| crystal | space group | system | method | remark | calculated band gap [eV] | experiment |
|---|---|---|---|---|---|---|
| RuO2 | P4_2/mnm | (100) face, 4.5 Å thick film | DFT (r2SCAN) | - | 0.00 | bulk RuO2 (P42/mnm): band gap = 0 eV (a metal, no gap) |
| Li2NiF4 | Imma | - | r²SCAN+U | - | 5.25 | - |
| NbMo4SSe9 | Cm | 2D slab, 1-layer-thick film | rVV10 | - | 0.00 | - |
| ordered ZnS0.5Se0.5 | R3m | at 1.5 GPa | HSE06@PBE | - | 2.61 | - |
| Li2AgTaSeS3 | Cc | - | DFT-LDA | - | 0.75 | - |
| KCN | R3m | - | hybrid DFT (HSE06) | - | 6.71 | - |
| LiAsTeO6 | R3 | - | hybrid DFT (HSE06) | - | 3.11 | - |
| Li2CaSnTe2Se2 | Fmm2 | - | N12-SX | - | 1.64 | - |
| defect chalcopyrite CdGa2S4 | I-4 | structure relaxed at the r²SCAN level | B3LYP | - | 3.56 | band gap = 3.44 eV (298 K, direct; nature of gap disputed, absorption) |
| Ba3ZnSe4 | R-3c | - | hybrid DFT (HSE06) | - | 2.66 | - |
| ordered Mg0.5Zn0.5Se | P-4m2 | at 1 GPa | hybrid DFT (HSE06) | - | 3.00 | - |
| MoN2 | P-6m2 | - | hybrid DFT (HSE06) | - | 1.25 | - |
| TlIrIO6 | P312 | - | hybrid DFT (HSE06) | - | 1.54 | - |
| MgH2F6 | C2/c | - | hybrid DFT (HSE06) | - | 6.81 | - |
| cubic BaF2 | Fm-3m | biaxially strained by -0.8% in the (110) plane | hybrid DFT (HSE06) | - | 8.80 | unstrained BaF2 (Fm-3m): band gap = 10.5 eV |
| Ba2MgSbO6 | Fm-3m | - | hybrid DFT (HSE06) | - | 0.00 | - |
| Cd3ZnSe3Te | Cm | -0.75% uniaxial strain along [100] | DFT (r2SCAN) | - | 0.94 | - |
| CdAlSbS | R3m | - | hybrid DFT (HSE06) | - | 1.05 | - |
| Mg2PtGe | P21/m | - | DFT (r2SCAN) | - | 0.00 | - |
| In2Se2S | I4_1md | - | DFT (r2SCAN) | - | 1.86 | - |
| Sc4AuSnN2 | P-6m2 | - | DFT (r2SCAN) | - | 0.00 | - |
| LiZrIrSn | P4/nmm | - | DFT (r2SCAN) | - | 0.00 | - |
| Ho4Mn3RuSi4 | P-4m2 | - | DFT (r2SCAN) | 4f levels left out | 0.00 | - |
| NaMoO3F | P2_1/m | - | hybrid DFT (HSE06) | - | 4.79 | - |
| AgInGeSe4 | I-4 | uniaxially strained by +1.5% along [001] | DD-r²SCANH | - | 2.12 | unstrained AgInGeSe4 (tetragonal): band gap = 1.58 eV |
| NbS2Cl2 | C2/m | geometry from r2SCAN plus rVV10 nonlocal correlation | DD-r²SCANH with spin-orbit coupling | - | 2.94 | band gap = 1.89 eV (single crystal, 298 K, indirect, optical absorption) |
| PbFeBr5 | C2/c | - | hybrid DFT (HSE06) | - | 1.70 | - |
| Rb2K2OBr2 | I4/mmm | - | hybrid DFT (HSE06) | - | 2.14 | - |
| ScTe | P6_3/mmc | biaxially strained by +1.6% in the (0001) plane | TM | - | 0.00 | - |
| Li3SmAs2 | P-3m1 | - | hybrid DFT (HSE06) | 4f levels left out | 0.52 | - |
| CdCN2 | R-3m | uniaxially strained by +1.5% along [1-100] | HSE06@PBE | - | 3.50 | - |
| chalcostibite CuSbS2 | Pnma | uniaxially strained by +1.5% along [100] | DD-r²SCANH | - | 1.45 | CuSbS2 (Pnma): band gap = 1.5 eV (direct, p-type) |